First-principles data

CoV3O8 (P1)
functional: r²SCAN+U
formation energy: -2.14 eV/atom

rhombohedral La₄ZrN₄ (R3̄m)
functional: r²SCAN
formation energy: -1.42 eV/atom

YAg3Te3 (R-3)
functional: r²SCAN+rVV10
formation energy: -0.64 eV/atom

MoAg (Pm-3m)
functional: RPA@r²SCAN
formation energy: 0.94 eV/atom

monoclinic MnNp₂Cl₈ (C2/m)
functional: r²SCAN+U+rVV10
formation energy: -2.18 eV/atom

trigonal BaCa₂Br₆ (P3̄1m)
functional: PET-OMat-S (machine-learned potential)
formation energy: -2.24 eV/atom

cubic MgSc₂In (Fm3̄m)
functional: SevenNet-l3i5 (machine-learned potential)
formation energy: -0.30 eV/atom

orthorhombic Fr₃CrF₇ (Pbam)
functional: r²SCAN+U
formation energy: -2.93 eV/atom

orthorhombic iron platinum (FePt) (Pmma)
functional: r²SCAN
formation energy: -0.30 eV/atom
experiment: FePt (P4/mmm): formation enthalpy -46 kJ/mol (high-temperature direct synthesis calorimetry)

langbeinite thallium cadmium sulfate
functional: r²SCAN
formation energy: -1.48 eV/atom

cubic calcium polonide (CaPo) (Fm3̄m)
functional: r²SCAN
formation energy: -1.64 eV/atom

BaZrAs2 (P63/mmc)
functional: DFT-LDA
remark: doubtful: it includes the strain energy of another functional's geometry
formation energy: -1.21 eV/atom

Pt3RhSe8 (R-3m)
functional: r²SCAN+rVV10
formation energy: -0.42 eV/atom

monoclinic Rb₂Li₂PbO₄ (C2/m)
functional: r²SCAN
formation energy: -1.58 eV/atom

orthorhombic Sr₂RuIrIn₄ (Amm2)
functional: r²SCAN
formation energy: -0.39 eV/atom

tetragonal NiPd₄Cu (P4/mmm)
functional: r²SCAN
formation energy: -0.05 eV/atom

Pb0.489Ca0.511Se (Fm-3m), random alloy
functional: r²SCAN+rVV10
formation energy: -1.50 eV/atom

YAuS2 (P2/m)
functional: GGA-PBEsol
formation energy: -1.26 eV/atom

tetragonal LiCuTe (I4̄c2)
functional: r²SCAN
formation energy: -0.60 eV/atom

monoclinic K₂InCr₂HfSe₈ (C2)
functional: r²SCAN
formation energy: -1.11 eV/atom

Fe6CoPd5 (Immm)
functional: r²SCAN
formation energy: -0.09 eV/atom

rhombohedral ordered Ga₀.₅Al₀.₅S (R3m)
functional: r²SCAN+rVV10
formation energy: -0.90 eV/atom

trigonal PbPtWO₆ (P312)
functional: HSE
formation energy: -1.35 eV/atom

Lu0.25Sc0.75Ag4 (I4/m), random alloy
functional: r²SCAN
formation energy: -0.19 eV/atom

TaTi2SiC4 (P3m1)
functional: HSE
remark: doubtful: it includes the strain energy of another functional's geometry
formation energy: -0.18 eV/atom

RbKMnBr4 (P21/m)
functional: r²SCAN+U+rVV10
formation energy: -1.67 eV/atom

Tl2SrNb2O7 (C2/m)
functional: r²SCAN+rVV10
formation energy: -2.58 eV/atom

tetragonal IrCuGa₄ (P4/mmm)
functional: HSE
formation energy: -0.28 eV/atom

orthorhombic Pb₆SSe₃Te₂ (Pmm2)
functional: r²SCAN
formation energy: -0.60 eV/atom

monoclinic SbGa₃N₃As (Cm)
functional: r²SCAN+SOC
formation energy: 0.05 eV/atom

trigonal LiFeO₆Cl (P312)
functional: r²SCAN+rVV10
formation energy: -0.55 eV/atom

monoclinic Cs₂YPaS₄ (P2/m)
functional: r²SCAN+rVV10
formation energy: -1.93 eV/atom